Task: estimate the r2SCAN+D4 result for Hg₂Br [C2/m].
Answer: magnetization M 0.00 μ_B/atom

Task: estimate the HSE06 result for SnIr₂S₃ [P2₁].
Answer: calculated energy band gap 0.00 eV

Task: estimate the PBE result for IrPd₂NiGe₄ [Pm].
Answer: DOS near EF (about ±0.2 eV) 0.315 states/eV per atom

In experiments on Na (Im-3m), the plasma energy is 5.7 eV (Drude fit to optical data) and the plasma energy is 5.91 eV (from optical plasma edge, core polarisation neglected).
Q: What does PBE give for Na [P6₃/mmc]?
A: The DOS near EF (about ±0.2 eV) is 0.465 states/eV per atom, the average band velocity magnitude at EF is 10.55 10⁵ m/s, the intraband plasma frequency ωp (isotropic average) is 6.160 eV, the ωp (basal plane) is 6.136 eV, the bare c-axis plasma frequency ωp,c is 6.206 eV and the directionally averaged resistivity–mean free path product is 14.06 10⁻¹⁶ Ω m².

Q: What does revPBE give for a nanosheet of VTe₂?
A: The max. atomic spin moment ms is 1.055 μ_B.

Q: What does LDA give for Mg₂NCl [R3̄m] (+3% shear strain between [11-20] and [1-100])?
A: The strain energy per atom is 3.512 meV per atom and the shearing stress (τ) is 2.751 GPa.

Q: What does PBEsol give for SrLaVO4 [I4mm]?
A: The magnetization M is 0.00 μ_B/atom.

Task: estimate the r2SCAN+rVV10 result for ordered Na₀.₂₅Li₀.₇₅I [P3m1].
Answer: lowest Γ-point optical vibrational wavenumber 19 1/cm and highest phonon frequency at Γ with the non-analytical term correction 358 1/cm

Task: estimate the GW (G₀W₀@PBE) result for antifluorite Li2Se [Fm-3m] (+2% biaxial strain in the (111) plane).
Answer: calculated Eg (direct) 4.859 eV

Q: What does r2SCAN+rVV10 give for MgIn2Te4 [I-4]?
A: The effective hole mass mh* along the direction of largest mass is 0.78 mₑ, the splitting between the top two valence bands at the VBM is 0.00 eV, the minimum CB to CB+1 separation ΔE_min around the CBM is 0.36 eV and the smallest energy separation to the next band among states near the valence band maximum is 0.00 eV.

Task: estimate the r²SCAN result for Gd₂O₂Se [P3̄m1].
Answer: bulk modulus B 113 GPa

Task: estimate the r²SCAN result for TiGa₃ [I4/mmm].
Answer: r2SCAN resistivity of a square wire of width 8 nm at 300 K 27.4 μΩ·cm

Q: What does r2SCAN+rVV10 give for Li2Ti4Os2Rh3 [I4/mmm]?
A: The volume per atom is 14.4 Å^3/atom.

Task: estimate the r²SCAN result for Cu2Th3P2O4 [R-3m].
Answer: volume per atom 16.2 Å^3/atom

Task: estimate the r2SCAN+rVV10 result for CdMn₄Se₅ [I4̄].
Answer: E_f -0.87 eV per atom

Q: What does r2SCAN+U give for KCrV₃O₅ [Pm]?
A: The ρ is 4.89 g cm⁻³ and the energy relative to the most stable decomposition products is 73 meV per atom.

As measured, TlBr (Pm-3m) has a cohesive energy of 111.5 kcal/mol. As measured, TlBr (cubic, Pm-3m) has a density of 7.557 g/cm³ (290.3 K).
Task: estimate the PBE result for TlBr [P6̄m2].
Answer: ρ 4.44 g cm⁻³, energy relative to the most stable decomposition products 67 meV per atom and energy of cohesion 2.51 eV per atom

Q: What does PBE give for KBBr₄ [Cmcm]?
A: The ρ is 2.78 g cm⁻³ and the energy of cohesion is 3.05 eV per atom.

Task: estimate the r²SCAN result for Mg₃B₂N₄ [Ibam].
Answer: ρ 1.92 g cm⁻³, energy relative to the most stable decomposition products 45 meV per atom and energy of cohesion 5.16 eV per atom

Task: estimate the r2SCAN+D3(BJ) result for a sheet of rhombohedral SbI3 [R-3] (2 layers).
Answer: cleavage energy 0.19 J m-2

Q: What does PBEsol give for CdCN₂ [R3̄m]?
A: The elastic stiffness coefficient c33 is 265.4 GPa, the elastic stiffness coefficient c44 is 11.63 GPa, the ν (Hill average) is 0.386, the longitudinal acoustic velocity (polycrystalline average) is 5.199 km/s, the polycrystalline transverse sound velocity is 2.241 km/s and the Debye temperature ΘD from the average sound velocity is 319.7 K.

Task: estimate the vdW-DF3-opt2 result for hexagonal Ge₂Sb₂Te₅ [P3̄m1].
Answer: volume per atom 30.0 Å^3/atom

Q: What does HSE06 give for Na₂CuF₄ [I4/mmm]?
A: The calculated lowest direct bandgap is 2.11 eV.

Q: What does DD-r2SCANH with spin-orbit coupling give for Li₂TaSbO₆ [R3]?
A: The lowest direct band-to-band transition energy minus band gap in DD-r2SCANH is 0.41 eV.